First-principles data

formula, symmetry, method, result, lab value
cesium protactinium oxide (CsPaO3), #194, r²SCAN, mass density 6.77 g cm⁻³; ΔE vs. competing phases 67 meV/atom; cohesive energy 6.35 eV/atom, -
hcp Mg, -, PBEsol, volume 22 Å³ per atom, volume 23.79 Å³/atom (diffraction)